Sn2Pd8Te in I4/mmm, tetragonal by r2SCAN meta-GGA → σ_abs/V for a small spherical nanoparticle in water at λ = 400–700 nm 21 μm²/μm³, σ_abs/V for a small spherical nanoparticle in water at λ = 700–1350 nm 4.8 μm²/μm³
Ir2SnO6 in Pmn21, orthorhombic by r2SCAN+rVV10 → E_f -1.29 eV atom⁻¹
Bi4O4Se3 in Amm2 by r2SCAN meta-GGA → pressure dependence ∂ν_i/∂P of the highest-frequency vibration 3.0 cm-1/GPa, mode Grüneisen parameter γ of the highest optical phonon 0.54, minimum Grüneisen coefficient of vibrational modes with wavenumbers of at least 50 cm-1 -0.41, bulk modulus B 75 GPa
PtRuTa2 in I4/mmm, tetragonal by r2SCAN meta-GGA → ħω_p 6.35 eV, Fermi velocity v_F (rms) 6.30 ×10⁵ m/s, ρ_0λ product 8.14 ×10⁻¹⁶ Ω m², lowest Drude plasma frequency 4.95 eV, maximum Drude plasma frequency 6.95 eV, ρ × λ (best axis) 6.83 ×10⁻¹⁶ Ω m²
lanarkite-type MoPb2O5 by r2SCAN+rVV10 → magnetic moment 0.00 μB/atom
Ga2Se2Te in I41md, -1.5% biaxial strain in the (001) plane by DFT (PBEsol) → CBM effective mass 0.33 m_e
Sc5Cu5O13(211) in P1, triclinic, outermost layer O, subsurface 2 O by r2SCAN meta-GGA → WF 5.10 eV
CsNdS2 in P63/mmc, at 600 K by r2SCAN+rVV10 → cutoff frequency for 50% of the phonon heat transport 48 cm⁻¹, cutoff frequency for 90% of the phonon heat transport 108 cm⁻¹
NiYSi3 in Cmmm, orthorhombic by r2SCAN meta-GGA → average Bader volume per Y atom 14.5 Å^3, average Bader volume per Ni atom 14.9 Å^3, average Bader volume per Si atom 17.3 Å^3
Tl2TeI6 in P21/c, monoclinic, based on the r²SCAN-rVV10 crystal structure by evGW0 → calculated band gap 2.57 eV [observed: optical gap = 1.47 eV (optical)]
Al2Si2O7, (010) film, about 12 Å thick (on the ordered crystal's own axes), with Sc for the outermost Al by r2SCAN meta-GGA → EA 1.48 eV
AlMnNb in P63/mmc, hexagonal by MACE-MPA-0 (machine-learned potential) → G_VRH 44.69 GPa, VRH-averaged elastic modulus E 120.4 GPa, elastic stiffness constant C11 194.1 GPa, elastic stiffness constant C12 98.67 GPa, elastic stiffness constant C13 89.63 GPa, elastic stiffness constant C33 241.3 GPa
RuSnCrO6 in P42nm, tetragonal, 99Ru Mössbauer spectroscopy by r2SCAN meta-GGA → chemical isomer shift of Ru relative to ruthenium metal -0.01 mm/s, quadrupolar coupling constant at the Ru nucleus 0.33 mm/s, Ru-site V_zz 4.29 ×10²¹ V/m², (V_xx − V_yy)/V_zz at the Ru site 0.35
AlNiLa3S7 in P63, hexagonal, vacancy-mediated sulfur self-diffusion, ion charge: -2, path: the easiest by r2SCAN on a learned potential's paths → diffusion barrier 1.19 eV
LiTcO4·3H2O in P63mc by r2SCAN+rVV10 → 1D u_rms(Li) at 298 K 0.143 Å, 1D u_rms(Tc) at 298 K 0.109 Å, 1D u_rms(O) at 298 K 0.143 Å, 1D u_rms(H) at 298 K 0.192 Å
La2PSe in R-3m, rhombohedral by r2SCAN+rVV10 → width of the hyperbolic region 0.00 eV, mean interband ε″ (800–2500 nm) 3.1
Hf8Co2Pt in C2/m by r2SCAN meta-GGA → atomic volume 19.4 Å^3/atom
Sr2FeSnO6 in P4/mmm by r2SCAN+U → magnitude of the Fe spin magnetic moment with spin-orbit coupling 3.47 μ_B, total spin mag. moment incl. SO coupling 4.00 μB per formula unit
Ga2Mn5Si in I4/mmm, tetragonal by DFT (PBEsol) → plasma frequency of the majority-spin carriers 2.4 eV, N(E_F) for majority spin 0.17 per eV per atom, majority-spin electron–phonon coupling constant λ 0.19, majority-spin transport electron-phonon coupling constant 0.20, minority-spin plasma energy 2.5 eV, density of states at the Fermi energy in the minority spin channel 0.40 per eV per atom
PaBiLi2O6 in R-3, rhombohedral by r2SCAN meta-GGA → Li-site V_zz 0.198 ×10²¹ V/m², (V_xx − V_yy)/V_zz at the Li site 0.00, magnitude of the Li quadrupole coupling constant 0.191 MHz, highest NQR transition frequency for Li 0.096 MHz, Bi-site V_zz 2.52 ×10²¹ V/m², (V_xx − V_yy)/V_zz at the Bi site 0.00
HgAgI2 in P-1, triclinic by HSE06+D3 → magnetic moment 0.00 μB/atom
Pt5Ge in C2/m, monoclinic by r2SCAN meta-GGA → density of states at the Fermi level with spin-orbit coupling 0.62 per eV per atom
Ba2Mg3ZnSn4 in P-4m2 by r2SCAN meta-GGA → L* (CIELAB colour) 77, CIELAB red-green coordinate a* -3, b* (CIELAB color) -5, CIELAB chroma C* 6
monoclinic NbAlO4, Ga(Al) defect, doped with 25% gallium by AM05 → calculated largest E_g near the Fermi energy 3.603 eV, calculated occupied-unoccupied gap 3.603 eV